Simulation summary

Q: What does r2SCAN+rVV10 give for Th3Pt4Sb4 (I-42m)?
A: The volume is 27.3 Å³ per atom.

Q: What does r2SCAN give for Co1 Mg1 Si1 (#63)?
A: The volume is 13.2 Å³ per atom.

Task: estimate the PBE result for γ-MoC (#187).
Answer: volume 10.4 Å³ per atom

Q: What does PET-OMAD-S (machine-learned potential) give for δ-TiH₂ (at 4 GPa)?
A: The volume is 6.8 Å³ per atom.
As measured, TiH2 (Fm-3m) at ambient pressure has a volume of 7.42 Å³/atom (diffraction).

Q: What does PET-OMat-S+D3(BJ) (machine-learned potential) give for In1 N2 Y1 (#166)?
A: The volume is 13.5 Å³ per atom.

Q: What does PBEsol give for Li2BeH4 (Pna21)?
A: The volume is 8.8 Å³ per atom.
Experimentally, Li2BeH4 (P21/c) has a volume of 8.76 Å³/atom (293 K, diffraction).

Q: What does PET-OMAD-S (machine-learned potential) give for sulvanite-type Cu₃NbSe₄?
A: The volume is 21.8 Å³ per atom.

Q: What does r2SCAN+rVV10 give for LiTlO2 (R-3m)?
A: The volume is 14.8 Å³ per atom.

Q: What does PBEsol give for Cu1 Y2 Zn1 (#225)?
A: The volume is 21.0 Å³ per atom.

Task: estimate the r2SCAN result for cubic perovskite TlCdF₃.
Answer: volume 17.1 Å³ per atom

Q: What does PBE+D3(BJ) give for InSn (P4/mmm)?
A: The volume is 27.0 Å³ per atom.

Task: estimate the r2SCAN result for HfZrTiN3 (I4mm).
Answer: volume 11.2 Å³ per atom

Task: estimate the r2SCAN+rVV10 result for GdNiPtZn3 (R3m).
Answer: volume 15.0 Å³ per atom

Q: What does PBEsol give for Ce1 Ni2 Zn1 (#225)?
A: The volume is 15.5 Å³ per atom.
Experiment gives Ce1 Ni2 Zn1 (P63/mmc) a volume of 15.09 Å³/atom (293 K, diffraction).

Q: What does r2SCAN+U give for Co2 F6 K1 (#11)?
A: The volume is 13.7 Å³ per atom.

Q: What does PBE give for Os3 W1 (#194)?
A: The volume is 14.7 Å³ per atom.